Simulation summary

We ran r²SCANh on ScOI [C2/m] (-3% biaxial strain in the (100) plane) and found that its calculated E_g^dir is 3.282 eV. We ran GW (G₀W₀@HSE06) on β-TeO3 (+1.6% uniaxial strain along [0001]) and found that its calculated E_g^dir is 3.775 eV. When Mo2ZrO8 [C2/c] (+2% uniaxial strain along [100]) is calculated with HISS, the calculated E_g^dir is 5.130 eV. We ran r²SCAN on Mg2PN3 [Cmc21] (+2.4% uniaxial strain along [010]) and found that its calculated E_g^dir is 4.939 eV. When GeO2 [P21/c] (on the lattice of TiO2) is calculated with GW (G₀W₀@r²SCAN), the calculated E_g^dir is 3.411 eV. In the lab, unstrained GeO2 (rutile, P42/mnm) shows a band gap of 4.68 eV. We ran HISS on SrSc2HfO6 [R3] and found that its calculated E_g^dir is 7.320 eV, its Hill shear modulus is 78.49 GPa, its E_Hill is 202.9 GPa, its single-crystal elastic constant C11 is 306.5 GPa, its single-crystal elastic constant C12 is 139.8 GPa and its single-crystal elastic constant C13 is 93.77 GPa. We ran N12-SX on a sheet of Sb4STe5 [C2/m] (2 layers) and found that its calculated E_g^dir is 0.746 eV. When Ti2HfSe6 [C2/m] (-2.4% biaxial strain in the (001) plane, other dimensions held) is calculated with HSE06 (remark: doubtful), the calculated E_g^dir is 0.507 eV. When m-ZrO2 (+2.25% shear strain between [100] and [010]) is calculated with mBJ, the calculated E_g^dir is 4.748 eV. As measured, unstrained ZrO2 (monoclinic, P21/c) has a smallest direct gap of 5.3 eV (electron energy loss spectroscopy). When IrCsS2 [R3m] is calculated with HSE06, the calculated E_g^dir is 2.497 eV. We ran PBEsol on MgLi2SiS2Te2 [C2] and found that its calculated E_g^dir is 2.189 eV. We ran r²SCAN+D3(BJ)-ATM on CsB2NbO6 [R-3m] and found that its calculated E_g^dir is 2.672 eV. We ran r²SCAN+D3(BJ) on the (100) surface of Mg2C3 [C2/m] (14.0 Å film) and found that its calculated E_g^dir is 1.515 eV. We ran HSE06 on WO3 [Pbcn] and found that its calculated E_g^dir is 2.840 eV. Measurements on WO3 (P21/c) find a smallest direct gap of 3.5 eV (direct optical gap, photoelectrochemical). When Pb3Si5 [I-42m] is calculated with HSE12 (remark: doubtful), the calculated E_g^dir is 0.531 eV. When AlLaSeS [Pm] (+0.8% biaxial strain in the (001) plane) is calculated with r²SCAN, the calculated E_g^dir is 1.195 eV. When LaInRb2S4 [P2/m] is calculated with HSE06, the calculated E_g^dir is 2.176 eV. We ran HSE06 on MgBaC4 [Cmmm] and found that its calculated E_g^dir is 3.458 eV. We ran PBEsol on wurtzite ZnTe (+1.5% uniaxial strain along [0001]) and found that its calculated E_g^dir is 1.180 eV. In the lab, ZnTe (P63mc) shows a band gap of 2.3 eV (nanostructure, micro-photoluminescence of single nanowires at room temperature). When Ga2In5As7 [R3m] is calculated with HSE12, the calculated E_g^dir is 0.614 eV. When CS2 [Cmce] (at 1 GPa) is calculated with rev-vdW-DF2, the calculated E_g^dir is 2.525 eV. When chalcopyrite SnZnAs2 [I-42d] (-2.4% uniaxial strain along [001]) is calculated with evGW0@r²SCAN, the calculated E_g^dir is 0.602 eV. Measurements on unstrained SnZnAs2 (I-42d) find a band gap of 0.7 eV. We ran MN12-SX on NaSe [Cmce] and found that its calculated E_g^dir is 2.214 eV. When black orthorhombic PbCsI3 (+1% biaxial strain in the (001) plane) is calculated with DD-RSH-CAM, the calculated E_g^dir is 3.877 eV. We ran DD-r²SCANH on InVO4 [Cmcm] and found that its calculated E_g^dir is 5.897 eV. We ran TASK on AlN [Fm-3m] (+1.6% uniaxial strain along [111], other dimensions held) and found that its calculated E_g^dir is 7.279 eV. In the lab, AlN (F-43m) shows a smallest direct gap of 5.93 eV (film, spectroscopic ellipsometry). We ran HSE06 on ZnPd3O6 [Cmmm] and found that its calculated E_g^dir is 1.119 eV. When ZnO (+1.6% biaxial strain in the (10-10) plane) is calculated with HSE06, the calculated E_g^dir is 2.245 eV. In experiments on unstrained ZnO (adamantine, P63mc), the band gap is 3.3 eV (300 K). When ordered CsPbAs0.5P0.5 [R3m] is calculated with GW (G₀W₀@PBE), the calculated E_g^dir is 0.867 eV. When Sn2As2Se5 [P-3m1] is calculated with HSE03, the calculated E_g^dir is 0.512 eV. When MgCdZnHgS4 [Pmm2] is calculated with DD-RSH-CAM, the calculated E_g^dir is 2.580 eV. When ordered In0.25Ga0.5Al0.25As [Pmm2] is calculated with TASK, the calculated E_g^dir is 1.586 eV.